Computed values

Task: estimate the PET-MAD-S 1.6+D3(BJ) (machine-learned potential) result for Mg2PbGeP2As2 [C2].
Answer: average volume per atom 25.2 Å^3/atom

Task: estimate the r2SCAN result for Hf2Mn3Ga [R-3m] (+0.5% biaxial strain in the (0001) plane).
Answer: average volume per atom 14.4 Å^3/atom

Task: estimate the r2SCAN result for NbSn [P213].
Answer: average volume per atom 20.2 Å^3/atom

Measurements on AuCu3 (Pm-3m) find a volume of 13.08 Å³/atom (diffraction).
Q: What does optB86b-vdW give for the Au-Cu compound AuCu3 [I4/mmm, No. 139]?
A: The average volume per atom is 13.2 Å^3/atom.

Experimentally, EuTe (Fm-3m) has a volume of 35.68 Å³/atom (diffraction).
Q: What does r²SCAN+rVV10 give for rock-salt EuTe [Fm-3m]?
A: The average volume per atom is 34.4 Å^3/atom.

Q: What does PBEsol give for Pb7Bi3O2 (lead bismuth oxide) [I4/mmm, No. 139]?
A: The average volume per atom is 27.5 Å^3/atom.

Q: What does HSE06 give for the Ni-In-Sn compound Ni4In3Sn3 [P2/c, No. 13]?
A: The average volume per atom is 17.8 Å^3/atom.

Q: What does r2SCAN give for NbNi4P2 (niobium nickel phosphide) [P4_2/mnm, No. 136]?
A: The average volume per atom is 11.6 Å^3/atom.